Crystal, Space group, Case, Theory, Remark, Result, measured
Ag5BiSe4, Immm, -, DFT (r2SCAN), -, Bader volume averaged over Ag sites 22.3 Å^3; Bader volume averaged over Bi sites 23.6 Å^3; Bader volume averaged over Se sites 26.6 Å^3, -
orthorhombic NpBi₂, Cmce, -, MACE-MPA-0 (machine-learned potential), without LO-TO splitting, ω_max(Γ) 103 cm-1, -
A15 V₃Pd, Pm3̄n, -, DFT (r2SCAN), -, maximum local spin magnetic moment μ_spin within a sphere 0.91 μB, -
MnSnN2, Pna21, (110) surface, DFT (r2SCAN), -, surface energy γ 1.21 J m⁻², -
orthorhombic Ba₂MgPd₂Al, Ibam, -, r2SCAN+rVV10, -, absorptive part of the interband relative permittivity at 0.5 eV 69; absorptive part of the interband relative permittivity at 0.75 eV 34; absorptive part of the interband relative permittivity at 1 eV 27; absorptive part of the interband relative permittivity at 1.25 eV 29; absorptive part of the interband relative permittivity at 1.5 eV 25; absorptive part of the interband relative permittivity at 2 eV 11, -
WFe2Ir, I-4m2, -, DFT (r2SCAN), -, N(E_F) including spin-orbit coupling 0.74 per eV per atom; E_coh (SOC) 5.81 eV/atom, -
trigonal Rb₃EuV₂O₈, P3̄m1, -, DFT (r2SCAN), -, E above hull 0.0 meV per atom; E_coh 5.26 eV/atom; D_calc 4.24 g/cm³, -
hexagonal Sc₅Ge₃S, P6₃/mcm, "(0001)-oriented surface, outermost layer a half-occupied layer of Sc₂S, subsurface Sc₃Ge₃", DFT (r2SCAN), -, mean of the two principal surface stresses (tension positive) 0.2 N/m, -
rhombohedral Rb₂Zr₃OF₁₂, R3̄m, T/K = 300, DFT (r2SCAN), -, median velocity of phonons carrying heat along the worst-conducting direction 1.5 km s⁻¹; median relaxation time of heat-carrying phonons along the lowest-κ direction 10 ps, -
akimotoite (magnesium metasilicate), -, -, DFT (r2SCAN), -, "lattice thermal conductivity along the most conductive direction at room temperature (BTE, r2SCAN) 28.12 W/(m·K)", -
BaYCuCoO5, P4mm, -, r2SCAN+U, -, V_zz at the Cu nucleus -8.36 ×10²¹ V/m²; η of the EFG at Cu 0.00; magnitude of C_Q(Cu) 44.5 MHz; max. NQR freq. (Cu) 22.2 MHz; V_zz at the Co nucleus 18.6 ×10²¹ V/m²; η of the EFG at Co 0.00, -
tetragonal Pd₁₅Zn₄Bi, P4/mmm, -, DFT (r2SCAN), -, free-carrier plasma frequency 3.57 eV; √⟨v_F²⟩ 2.88 ×10⁵ m/s; ρ_0λ product 14.3 ×10⁻¹⁶ Ω m²; smallest principal plasma frequency 3.23 eV; Drude plasma energy (maximum over directions) 3.73 eV; best-axis ρλ 13.5 ×10⁻¹⁶ Ω m², -
Ca2Ag3TaO6, C2/m, electrons, r2SCAN+SOC, -, (S²σ/τ)_max at T = 900 K subject to abs(S) ≥ 100 μV/K 22 ×10¹⁰ W/(m K² s), -
triclinic C₂₂H₂₈N₂NiO₁₀, P1̄, -, r2SCAN+rVV10, -, electron effective mass 4.80 m0, -
orthorhombic FeNi₇B₄, Cmm2, applied [001]–[010] shear of +1.5%, DFT-PBEsol, -, mean NN distance 2.105 Å; distance from nickel to the closest atom in its first coordination shell 2.096 Å; first-shell Ni bond distance (max.) 2.690 Å, -
rock-salt strontium monoxide, Fm3̄m, -, vdW-DF3-opt2, -, elastic tensor component C33 186 GPa; elastic tensor component C44 53.9 GPa; elastic tensor component C66 53.9 GPa, C44 = 56 GPa
trigonal Hf₂S₂SeTe, P3m1, -, rVV10, -, elastic tensor component C33 42.95 GPa; elastic tensor component C44 10.13 GPa; ν_H 0.241, -
tetragonal Ag₂CuTaTe₄, P4̄2m, -, "an optimally tuned hybrid (PBE-based, with a spin-orbit correction)", -, calculated energy difference ΔE_g between the smallest direct and fundamental band gaps using the optimally tuned (OT) hybrid 0.57 eV, -
orthorhombic germanium(II) telluride, -, -, r2SCAN+rVV10, -, bulk/shear modulus ratio 0.90; v_l 3.38 km s⁻¹; S-wave velocity V_S 2.26 km s⁻¹; average elastic wave velocity v_m 2.47 km s⁻¹; Debye temperature 246 K; minimum lattice thermal conductivity 0.49 W/(m·K), "GeTe (R3m): longitudinal speed of sound = 2.98 km/s (polycrystal, 300 K, resonant ultrasound), transverse speed of sound = 1.8 km/s (polycrystal, resonant ultrasound spectroscopy), mean speed of sound = 2.19 km/s (polycrystal, 295 K, ultrasonic pulse-echo), Debye temperature = 166 K (calorimetric, from liquid-helium-range heat capacity)"
Cu2CdSiSe4, Pmn21, +6.75% shear strain between [100] and [001], hybrid DFT (HSE06), -, frequency of the lowest Γ-point optical mode (negative values denote imaginary frequencies) 43.13 cm-1, -
amorphous SiO₂/largely crystalline HfO₂ with a mixed oxide layer of 50% Cs and 50% Gd, -, -, DFT (r2SCAN), a learned potential made the glass, gate threshold voltage shift -1.103 V; thickness added by the inserted layer 3.329 Å; energy per cation relative to the crystalline oxide -0.999 eV, -
Ge2Si3C5, Imm2, "sheet, 2 layers", r2SCAN+rVV10, doubtful, cleaving energy 0.49 J m⁻², -
trigonal Rb₂Sn₂Ge₂O₇, P3̄m1, -, DFT (r2SCAN), -, in-plane (ab) hole effective mass 3.6 m0; m_h* (∥ c) 1.7 m0, -
orthorhombic Ni₄Cu, Immm, -, DFT (r2SCAN), -, NN Ni–Ni separation 2.44 Å; NN Cu–Cu separation 2.47 Å, -